hexagonal GaHfPd [P-62m] by r2SCAN => average atomic basin volume of hafnium from Bader analysis 14.0 Å3, average atomic basin volume of palladium from Bader analysis 21.0 Å3, average atomic basin volume of gallium from Bader analysis 16.2 Å3
cubic LaAlO3(110) with a PtGe(101) overlayer by r²SCAN+rVV10 with HSE06 band edges (remark: this method failed a lab check: a barrier's change between two metals on one substrate) => Ec − EF at the interface 1.38 eV, EF − Ev at the interface 3.49 eV
trigonal Ba3SSe2 [P-3m1], (11-20) biaxial strain, ε = +1% by evGW0@PBEsol => computed direct gap Eg,dir 3.710 eV
Al2CTe [I-42d], at 600 K by r2SCAN => lattice contribution to the thermal conductivity 9.4 W/(m·K), lattice contribution to thermal conductivity in the isotopically pure limit 9.7 W/(m·K), polycrystalline lattice thermal conductivity (100 nm grain size) 5.3 W/(m·K), phonon thermal diffusivity Dph 4.6 mm²/s, isochoric heat capacity Cv 2.07 MJ/(m³ K), heat-capacity-weighted phonon–phonon linewidth in per cent of frequency 1.2
CaZnF4(112)/YF3(101) interface by r²SCAN+rVV10 with HSE06 band edges => valence band offset ΔEv (positive if lower in the substrate) 1.02 eV, conduction band offset ΔEc (positive if lower in the substrate) -1.47 eV
monoclinic C11H7ClFN3O [Cc] by r²SCAN+rVV10 => atomic volume 10.5 Å³/atom [expt.: volume 11.00 Å³/atom (120 K, diffraction)]
trigonal As4Mg5Sr [P-3m1] by LDA => hole effective mass mh* harmonically averaged over directions 0.202 m0
trigonal Br9Cr2LiRb3 [P-3m1] by r²SCAN+U+rVV10 => atomic volume 28.5 Å³/atom
orthorhombic AlO3Y [Cmcm] by r2SCAN => E above hull 76 meV/atom, cohesive energy 6.81 eV atom⁻¹, density 4.25 g cm⁻³ [expt.: AlO3Y (Pnma): density 5.37 g/cm³ (298 K, Ce-activated)]
trigonal Ca4NbO9Ta [P3c1] by MACE-MPA-0 (machine-learned potential) => Voigt–Reuss–Hill shear modulus 47.76 GPa, VRH Young's modulus 125.1 GPa, stiffness matrix element C11 198.0 GPa, stiffness matrix element C12 97.62 GPa, stiffness matrix element C13 57.76 GPa, stiffness matrix element C33 173.0 GPa
Cs2BaCeO4 [P2/m] by r2SCAN => b-axis electron effective mass 17 m0
monoclinic Cl6Cu2HgNa [C2/c] by r²SCAN+U+rVV10 => degree of spin polarization of the current -100 %